We ran PBEsol on the (11-20) surface of Ru2CoNi3 in P3m1 (3.9 Å film) and found that its theoretical energy band gap is 0.00 eV.

When monoclinic C4H9NO4Se in Pc is calculated with EV93, the theoretical energy band gap is 3.94 eV.

When FeO4V-I is calculated with HSE06, the theoretical energy band gap is 3.58 eV. When it is measured, the optical gap is 2.1 eV.

When rhombohedral GaN2Sc in R-3m is calculated with revPBE0, the theoretical energy band gap is 3.33 eV.

We ran PBEsol on rhombohedral F6InSb in R-3 (remark: doubtful: two programs disagree under PBEsol) and found that its theoretical energy band gap is 3.00 eV.

We ran r2SCAN+rVV10 on trigonal Ba2Bi2Se5 in P-3m1 and found that its theoretical energy band gap is 0.76 eV.

When trigonal AgAlSe2 in P3m1 (-0.75% uniaxial deformation along [1-100]) is calculated with HSE06, the theoretical energy band gap is 1.84 eV. Measurements on unstrained AgAlSe2 (I-42d) find a band gap of 2.7 eV (powder, diffuse reflectance).

When rhombohedral InLaS2 in R-3m is calculated with evGW0@r2SCAN, the theoretical energy band gap is 2.43 eV.

We ran HSE06 on tetragonal Ag2CdGeS4 in I-4 ((001) biaxial strain, ε = +2.25%) and found that its theoretical energy band gap is 1.95 eV. In experiments on unstrained Ag2CdGeS4 (orthorhombic, Pna2_1, Pna21), the band gap is 2.32 eV.

We ran HSE06 on BaMn2PBi in I4mm (remark: not the ground state) and found that its theoretical energy band gap is 0.00 eV.

When rhombohedral HfI6Na2 in R-3 is calculated with HSE06, the theoretical energy band gap is 3.09 eV.

When C13H10BrN3 in P21 is calculated with r2SCAN+rVV10, the theoretical energy band gap is 2.53 eV.

We ran HSE06 on MoPt in Pmma and found that its theoretical energy band gap is 0.00 eV.

We ran optB86b-vdW on trigonal Ag2Bi3Cu in P3m1 and found that its theoretical energy band gap is 0.00 eV.

When rhombohedral B2Ga5InSb8 in R3m is calculated with HISS, the theoretical energy band gap is 0.00 eV.

We ran r2SCAN on monoclinic Au2Ir3La6 in C2/m and found that its theoretical energy band gap is 0.00 eV.

We ran HSE06 on triclinic C16H16O5S in P-1 and found that its theoretical energy band gap is 3.80 eV.

When monoclinic Ag2GeHgSeTe3 in Cm is calculated with GW (G0W0@HSE06), the theoretical energy band gap is 0.64 eV.

We ran HISS on cubic AlMnPtTi(110) in F-43m (8.5 Å thin film) (remark: doubtful) and found that its theoretical energy band gap is 0.63 eV.

We ran DD-r2SCANH+SOC on orthorhombic Cd3S4Zn in Pmm2 and found that its theoretical energy band gap is 2.77 eV.

When Sb2Te5 in Fdd2 is calculated with HSE06, the theoretical energy band gap is 1.62 eV.

When LuZr2N3 in I4/mmm is calculated with HSE12, the theoretical energy band gap is 0.00 eV.

When rhombohedral MgSSe4Zn4 in R3m is calculated with HSE06, the theoretical energy band gap is 2.52 eV.

When tetragonal Ga2PSb in I-42d is calculated with r2SCAN+rVV10, the theoretical energy band gap is 1.25 eV.

When hexagonal AgAlO2 in P6_3/mmc is calculated with HSE06, the theoretical energy band gap is 2.91 eV. In experiments on AgAlO2 (Pna21), the band gap is 2.83 eV.

We ran HSE06+D3(BJ) on Sb8Se5STe6 in Cm (-1.5% uniaxial strain along [100]) and found that its theoretical energy band gap is 0.57 eV.

When hexagonal Pt3U(0001) in P6_3/mmc (5.0 Å thin film) is calculated with HSE06, the theoretical energy band gap is 0.00 eV. In the lab, bulk Pt3U (P63/mmc) shows a band gap of 0 eV (a metal, no gap).

When tetragonal CoGe4Hf4Ni3 in I-42m is calculated with HSE06, the theoretical energy band gap is 0.00 eV.

We ran PBEsol+D3(BJ) on monoclinic Cu2GeS3 ((100) biaxial strain, ε = -3%) and found that its theoretical energy band gap is 0.40 eV. In experiments on unstrained Cu2GeS3 (Cc), the band gap is 1.59 eV (exciton photoluminescence).

We ran HSE06 on CeTeSe in Immm and found that its theoretical energy band gap is 0.00 eV.

When monoclinic O28Si8Ti7V in C2 is calculated with r2SCAN+U, the theoretical energy band gap is 0.94 eV.

When monoclinic AuGaMgSe3 in Cm (same cell size and shape as MgAgGaSe3) is calculated with HSE06, the theoretical energy band gap is 0.65 eV.